First-principles data

Task: estimate the r2SCAN+rVV10 result for rhombohedral AgBa2P in R3m.
Answer: cell volume per atom 38 A^3/atom

Task: estimate the hybrid DFT (HSE06) result for orthorhombic CoNaF3 in Pnma (remark: not the ground state).
Answer: cell volume per atom 12 A^3/atom
In experiments on it, the volume is 11.83 Å³/atom (293 K, diffraction).

Q: What does DFT (r2SCAN) give for cubic RhBaSb in P2_13?
A: The cell volume per atom is 29 A^3/atom.

Task: estimate the BEEF-vdW result for beta-CdTeO3 in Pnma.
Answer: cell volume per atom 16 A^3/atom
Experiment gives CdTeO3 (Pnma) a volume of 14.95 Å³/atom (293 K, diffraction).